Benchmark for C15 MgCu2

Lattice constant a: calculated: LAK 7.068 Å; HSE06 hybrid DFT 7.07 Å; DFT (PBE) 7.049 Å; vdW-DF-cx 6.979 Å; r2SCAN meta-GGA 6.961 Å; vdW-DF2 7.214 Å; PBE0 7.068 Å; revPBE+D3 6.847 Å; r2SCANh 6.985 Å; r2SCAN+D3 6.9 Å; HSEsol 6.987 Å; DFT (PBEsol) 6.942 Å; DFT-LDA 6.842 Å; rev-vdW-DF2 7.011 Å | expt.: 7.04 Å (Cu2Mg type (C15)); 7.03 Å (C15 (Cu2Mg type)); 7.034 Å (C15)
Band gap: calculated: RPBE 0.00 eV; revPBE 0.00 eV; PW91 0.00 eV; vdW-DF 0.00 eV; r2SCAN+rVV10 0.00 eV; PBE+D3 0.00 eV; rVV10 0.00 eV; WC 0.00 eV; LAK 0.00 eV; DFT-LDA 0.00 eV; r2SCAN meta-GGA 0.00 eV; DFT (PBEsol) 0.00 eV; LDA (VWN) 0.00 eV; DFT (PBE) 0.00 eV | expt.: 0 eV (metallic, no gap)
Entropy at 300 K: calculated: PET-OMAD-S (machine-learned potential) 95.73 J/(K mol MgCu2); DFT (PBEsol) 94.5 J/(K mol MgCu2) | expt.: 97.9 J/(mol K) (standard entropy, cubic, 298 K)
Shear modulus: calculated: r2SCAN meta-GGA 33 GPa; PET-OMAD-S (machine-learned potential) 44.2 GPa; DFT (PBEsol) 37 GPa; r2SCAN+rVV10 42 GPa | expt.: 36 GPa (Voigt average from measured stiffnesses)
Debye temperature: calculated: PET-OMAD-S (machine-learned potential) 374.4 K; r2SCAN meta-GGA 325 K; DFT (PBEsol) 395.1 K | expt.: 332 K (C15); 336 K (C15, from elastic constants)
Heat capacity at 300 K: calculated: PET-OMAD-S (machine-learned potential) 72.09 J/(K mol MgCu2); DFT (PBEsol) 72.48 J/(K mol MgCu2) | expt.: 72 J/(mol K) (heat capacity, 298 K); 73.41 J/(mol K) (heat capacity, 290 to 373 K, mean over 17-100 C); 73.47 J/(mol K) (heat capacity, 291 to 373 K, mean over 18-100 C)
Resistivity at 300 K: calculated: DFT (PBEsol) 4.595 μΩ cm; phonons alone in r2SCAN, at 300 K 4.67 μΩ cm; r2SCAN meta-GGA 4.67 μΩ cm | expt.: 5.24 μΩ cm (298 K, printed as conductivity)
Formation energy: calculated: DFT (PBE) -0.149 eV/atom; RPBE -0.146 eV/atom; vdW-DF-cx -0.126 eV/atom; r2SCAN+D4 -0.102 eV/atom; SCAN -0.185 eV/atom; HSE06 hybrid DFT -0.13 eV/atom; PBE0 -0.125 eV/atom; BLYP -0.201 eV/atom; B3LYP -0.181 eV/atom; r2SCAN meta-GGA -0.126 eV/atom; DFT-LDA -0.146 eV/atom; PET-OMATPES (a learned potential that was trained on r2SCAN), at its own relaxed structure and not DFT's -0.137 eV/atom; DFT (PBEsol) -0.135 eV/atom; AM05 -0.117 eV/atom | expt.: -35.1 kJ/mol, or -0.121 eV/atom (formation enthalpy, cubic, 298 K); -33.55 kJ/mol, or -0.1159 eV/atom (formation enthalpy, calorimetry); -38.09 kJ/mol, or -0.1316 eV/atom (formation enthalpy, calorimetry); -35 kJ/mol, or -0.12 eV per atom (formation enthalpy, by solution calorimetry in liquid aluminium)
Density: calculated: DFT-LDA 6.247 g/cm³; r2SCAN meta-GGA 5.97 g/cm³; DFT (PBE) 5.76 g/cm³; DFT (PBEsol) 6.013 g/cm³; r2SCAN+rVV10 6.03 g/cm³ | expt.: 5.76 g/cm³ (single crystal, 298 K); 5.7924 g/cm³ (single crystal, 200 K)
Bulk modulus: calculated: PET-OMAD-S (machine-learned potential) 94.66 GPa; DFT (PBEsol) 104.9 GPa; RPA, on the r2SCAN structure 95.4 GPa; PBEsol, Reuss's bound at 300 K, on the crystal relaxed again in that 98.6 GPa; PET-OMAD, Reuss's bound at 300 K, on a structure that the potential relaxed and DFT didn't 88.8 GPa; PET-OMat, Reuss's bound at 300 K, on a structure that the potential relaxed and DFT didn't 83.9 GPa; r2SCAN+rVV10 107 GPa; r2SCAN meta-GGA 104 GPa; PET-MAD, Reuss's bound at 300 K, on a structure that the potential relaxed and DFT didn't 85.2 GPa; r2SCAN, Reuss's bound at 300 K 97.3 GPa | expt.: 87.99 GPa (298 K, adiabatic); 88 GPa